According to r2SCAN, tetragonal VSb2 (vanadium antimonide) (space group I4/mcm, #140) has an average volume per atom of 20.0 A^3/atom. When it is measured, the volume is 20.18 Å³/atom (293 K, diffraction). According to revTPSS, NiCd4 (space group Im-3m) has an average volume per atom of 21.3 A^3/atom. At the r2SCAN level, ZnAl4As4Se (space group R3m) shows an average volume per atom of 22.9 A^3/atom. At the HSE06 level, tetragonal In2SnS (indium tin sulfide) (space group I-42d, #122) (+0.75% (001) biaxial strain) shows an average volume per atom of 31.2 A^3/atom. At the r2SCAN level, orthorhombic WSiO5 (space group Pnma, #62) shows an average volume per atom of 14.3 A^3/atom. According to PBEsol, rhombohedral Sc-Pt-Ag compound Sc4Pt2Ag (space group R-3m, #166) has an average volume per atom of 19.5 A^3/atom. At the r2SCAN level, zinc-blende IrN shows an average volume per atom of 12.4 A^3/atom. At the r²SCAN+rVV10 level, orthorhombic Cs5P2Br2 (space group Cmce, #64) shows an average volume per atom of 40.4 A^3/atom. At the r2SCAN level, rhombohedral Sm6IrO12 (samarium iridium oxide) (space group R-3, #148) shows an average volume per atom of 14.5 A^3/atom. At the rVV10 level, La2YCl3 (space group C2/m) shows an average volume per atom of 30.6 A^3/atom. According to GFN1-xTB (tight binding), CuAu-ordered InGaP2 (space group P-4m2, #115) ([001] axis strained uniaxially by -1%) has an average volume per atom of 24.0 A^3/atom. According to PBEsol, rhombohedral SnSiGe2 (space group R3m, #160) (at p = 1 GPa) has an average volume per atom of 24.4 A^3/atom. At the r²SCAN+rVV10 level, triclinic C12H7BrN2O2S (space group P-1, #2) shows an average volume per atom of 11.2 A^3/atom. At the r²SCAN+rVV10 level, monoclinic C18H16N2S4 (space group P21/c, #14) shows an average volume per atom of 10.2 A^3/atom. According to PET-OMAD-S (machine-learned potential), tetragonal Pb3Sn2SeTe4 (space group I4mm, #107) has an average volume per atom of 31.5 A^3/atom. According to PBEsol, rhombohedral La-Al compound LaAl3 (space group R-3m, #166) has an average volume per atom of 21.5 A^3/atom. At the PET-OMat-S (machine-learned potential) level, NaLi2BrI2 (space group I4/mmm) shows an average volume per atom of 27.5 A^3/atom. According to r2SCAN, trigonal K31Ga11Te12 (potassium gallium telluride) (space group P3, #143) has an average volume per atom of 42.4 A^3/atom. At the r2SCAN level, monoclinic Y2AuGe2 (yttrium gold germanide) (space group C2/m, #12) shows an average volume per atom of 21.4 A^3/atom. According to PET-OMat-S (machine-learned potential), hexagonal Zr3N (zirconium nitride) (space group P6322, #182) has an average volume per atom of 18.2 A^3/atom. According to r2SCAN, MgTaTeO6 (space group P-31c) has an average volume per atom of 12.0 A^3/atom. At the PBEsol level, cubic Nb-W compound Nb3W (space group Fm-3m, #225) shows an average volume per atom of 16.9 A^3/atom. At the r2SCAN level, gamma-Ti3O5 ([100] axis strained uniaxially by -2.4%) shows an average volume per atom of 10.5 A^3/atom. In experiments on unstrained Ti3O5 (C2/c), the volume is 10.68 Å³/atom (300 K, diffraction). At the r2SCAN level, CuAu-ordered GaAlN2 (at p = 10 GPa) shows an average volume per atom of 10.4 A^3/atom. According to LDA, triclinic C4H6Cl10Ge4 (space group P-1, #2) ([010] axis strained uniaxially by +0.5%) has an average volume per atom of 17.4 A^3/atom. According to r2SCAN, PbLaBi3Si3O13 (space group P63) has an average volume per atom of 14.2 A^3/atom. According to revTPSS, Ag2MoO4 (space group Fd-3m) has an average volume per atom of 14.3 A^3/atom. Experiment gives it a volume of 14.45 Å³/atom (298 K, diffraction). According to r2SCAN, tetragonal Rh-Cu-Al compound RhCu2Al (space group P4/mmm, #123) has an average volume per atom of 12.5 A^3/atom. According to r²SCAN-L, orthorhombic MoP2 (molybdenum phosphide) (space group Cmc21, #36) ([100] axis strained uniaxially by -1%) has an average volume per atom of 14.8 A^3/atom. At the r2SCAN level, Mn5Co6Ga (space group Cmmm) shows an average volume per atom of 11.4 A^3/atom. At the r2SCAN level, Ti2RuIr (space group P4/mmm) shows an average volume per atom of 14.6 A^3/atom. At the r²SCAN+rVV10 level, Cs2KCa2Br7 (space group I4/mmm) shows an average volume per atom of 37.9 A^3/atom.